Sr2BiSe4 (space group Pbam) by r2SCAN+rVV10 → plasma frequency 1.98 eV, rms Fermi velocity 2.68 ×10⁵ m/s, resistivity times mean free path 41.2 ×10⁻¹⁶ Ω m², lowest plasma frequency 1.50 eV, highest plasma frequency 2.49 eV, resistivity times mean free path along best axis 29.1 ×10⁻¹⁶ Ω m²
rhombohedral barium metatitanate, Cr interstitial defect by hybrid DFT (HSE06) → zero phonon line (electron capture at charge +3) 2.52 eV, relaxation energy (electron capture at charge +3) 0.90 eV, mean phonon energy (electron capture at charge +3) 77 meV, lower bound on the Huang Rhys factor (electron capture at charge +3) 11.8, classical barrier to nonradiative capture (electron capture at charge +3) 0.73 eV, emission peak if radiative (electron capture at charge +3) 1.62 eV
In<sub>11</sub>C<sub>20</sub>F<sub>17</sub> (space group P1, triclinic) by r2SCAN+rVV10 → calculated band gap 0.1 eV
SrCu<sub>5</sub>As<sub>3</sub> (strontium copper arsenide) (space group Cmcm, orthorhombic) by DFT (r2SCAN) → volume 17 Å³/atom
Y-Mg-Al compound Y<sub>5</sub>MgAl<sub>4</sub> (space group P4/mmm, tetragonal) by DFT (r2SCAN) → shear modulus 37.5 GPa, Young's modulus 93.4 GPa, Poisson ratio 0.24, density 3.96 g/cm³, hydrostatic bulk modulus 60.9 GPa, universal anisotropy index 3.0
CaPdAlSi2 (space group I-4m2) by HSE12s (remark: without LO-TO splitting) → highest zone-center phonon 453 cm-1
Ta-Ni-Pt-Zn compound TaNiPtZn (space group F-43m, cubic) by DFT (r2SCAN) → states at Fermi level with spin-orbit coupling 0.74 per eV per atom, cohesive energy with spin-orbit coupling 5.08 eV/atom
CsOsNbO6 (space group Imma) by DFT (r2SCAN) → formation energy -2.0 eV/atom
Sr3Nb2O7 (space group I4/mmm), (101) surface, ending in half a plane of Sr over O, Sr and O by DFT (r2SCAN) → tensile surface stress averaged over directions 1.0 N/m
TlEu<sub>2</sub>Br<sub>6</sub> (thallium europium bromide) (space group P-31m, trigonal) by r2SCAN+rVV10 → sizes of spin moments (with spin-orbit coupling, Eu) 6.47 μB, net spin moment (with spin-orbit coupling) 12.95 μB per formula unit
Ba-Ni-Rh compound Ba<sub>2</sub>Ni<sub>2</sub>Rh (space group R-3m, rhombohedral) by r2SCAN+rVV10 → log moment slope with log volume -1.44, hydrostatic bulk modulus 27.5 GPa
cubic ZnS(110) on top of AgAlS<sub>2</sub>(110) by r2SCAN+rVV10 with dielectric-dependent hybrid r2SCAN band edges (remark: this method missed its lab check) → valence offset (film less substrate) -0.45 eV, conduction offset (film less substrate) -0.29 eV
Pd2GeP2Se (space group P-1) by r2SCAN+rVV10 → volume 18 Å³/atom
Fr-Eu-Bi compound FrEuBi (space group P4/nmm, tetragonal) by hybrid DFT (HSE06) → calculated band gap 1.0 eV
Y<sub>4</sub>ZnS<sub>2</sub> (yttrium zinc sulfide) (space group Cmcm, orthorhombic) by DFT (r2SCAN) → density 4.76 g/cm³
Cs3HSe2O8 (space group C2/m), holes by r2SCAN+SOC (remark: The holes are so heavy that they may hop rather than move in bands, which the calculation assumes) → highest power factor over relaxation time (300 K) 7.5 ×10¹⁰ W/(m K² s), highest power factor over relaxation time (600 K) 7.3 ×10¹⁰ W/(m K² s), highest power factor over relaxation time (900 K) 6.5 ×10¹⁰ W/(m K² s)
tetragonal caesium superoxide by rVV10 → formation energy -1.0 eV/atom [measured: formation enthalpy = -286.2 kJ/mol (298.15 K, National Bureau of Standards evaluation of measured thermochemical data)]
corundum-type Mg<sub>4</sub>Nb<sub>2</sub>O<sub>9</sub> by DFT (r2SCAN) → rms displacement at 298 K (Mg, c) 0.079 Å, rms displacement at 298 K (Mg, perpendicular to c) 0.071 Å, rms displacement at 298 K (Nb, c) 0.055 Å, rms displacement at 298 K (Nb, perpendicular to c) 0.062 Å, rms displacement at 298 K (O, c) 0.077 Å, rms displacement at 298 K (O, perpendicular to c) 0.071 Å
cadmium germanium nitride (space group I-42d, tetragonal), Ge interstitial by r2SCAN with HSE06 band edges (remark: further charges may be stable) → transition level above valence band (+4/+3) 0.88 eV, transition level below conduction band (+4/+3) 1.14 eV, transition level above valence band (+3/+2) 1.01 eV, transition level below conduction band (+3/+2) 1.01 eV, transition level above valence band (+2/+1) 1.96 eV, transition level below conduction band (+2/+1) 0.06 eV
BaGaH5 (space group P21) by hybrid DFT (HSE06) → calculated band gap 4.2 eV
NaInSn<sub>2</sub>F<sub>8</sub> (sodium indium tin fluoride) (space group P2/m, monoclinic) by r2SCAN+rVV10 shifted to the HSE06 gap → refractive index at long wavelengths 1.70, electronic permittivity 2.90, refractive index at 589 nm 1.74, birefringence at long wavelengths 0.064, birefringence at 589 nm 0.078, Abbe number 24
Y-Lu-Ni-In compound YLuNi<sub>2</sub>In<sub>4</sub> (space group Amm2, orthorhombic) by MACE-MPA-0 (machine-learned potential) → volume 21 Å³/atom
RbCaYBr6 (space group P-31c) by r2SCAN+rVV10 → electron density of states mass 14 m_e, effective density of conduction states at 300 K 1.3e+21 per cm³, distance to the next conduction band 0.00 eV, hole mass 4.5 m_e, hole density of states mass 10 m_e, effective density of valence states at 300 K 7.9e+20 per cm³
BaNb2O3(AsO4)2 (space group R-3m), electrons by r2SCAN+SOC → Seebeck coefficient at 600 K (doping 1e+18 per cm³) -618 μV/K, Seebeck coefficient at 600 K (doping 1e+19 per cm³) -420 μV/K, Seebeck coefficient at 600 K (doping 1e+20 per cm³) -234 μV/K, Seebeck coefficient at 600 K (doping 1e+21 per cm³) -150 μV/K
RbBa<sub>2</sub>La<sub>5</sub>Cu<sub>10</sub>Au<sub>2</sub> (space group R-3m, rhombohedral) by DFT (r2SCAN) → density 6.42 g/cm³, cohesive energy 3.78 eV/atom, states at Fermi level 0.698 per eV per atom
Zr<sub>5</sub>CN<sub>4</sub> (space group R-3m, rhombohedral), (10-11) surface, top layer a half-occupied layer of Zr, then N, Zr, N, Zr and C by DFT (r2SCAN) → outer atoms move out from slab middle (Zr) -0.24 Å
V<sub>5</sub>Si (vanadium silicide) (space group Cmmm, orthorhombic) by DFT (r2SCAN) → shear modulus 76.5 GPa, Young's modulus 204 GPa, Poisson ratio 0.33, density 6.00 g/cm³, hydrostatic bulk modulus 201 GPa, universal anisotropy index 0.33
KNa<sub>2</sub>PuCl<sub>6</sub> (potassium sodium plutonium chloride) (space group R3, rhombohedral) by r2SCAN+rVV10 → volume 28 Å³/atom
CuGe<sub>2</sub>P<sub>3</sub> (space group Cc, monoclinic), electrons by HSE06+SOC → highest power factor over relaxation time (300 K) 9.5 ×10¹⁰ W/(m K² s), highest power factor over relaxation time (600 K) 37 ×10¹⁰ W/(m K² s), highest power factor over relaxation time (900 K) 73 ×10¹⁰ W/(m K² s)
SrSe3 (space group Aea2) by r2SCAN+rVV10 shifted to the HSE06 gap → refractive index at long wavelengths 2.60, electronic permittivity 6.76, refractive index at 589 nm 2.94, birefringence at long wavelengths 0.101, birefringence at 589 nm 0.424, onset of direct absorption at 1 per μm 1.22 eV
GdSb(100) on a PbS(100) substrate, coincidence cell 2 by r2SCAN+rVV10 (remark: this method failed a lab check: work of separation) → work of separation 0.535 J/m²
magnesium germanium nitride (space group R-3m, rhombohedral) by DFT-PBEsol → lattice constant a 2.964 Å, lattice constant c 14.91 Å, density 5.487 g/cm³, mean distance to the nearest neighbour 2.079 Å, shortest distance from Ge to its first shell of neighbours 2.040 Å, longest distance from Ge to its first shell of neighbours 2.040 Å [measured: MgGeN2 (Pna21): density = 4.41 g/cm³ (X-ray density, X-ray powder diffraction)]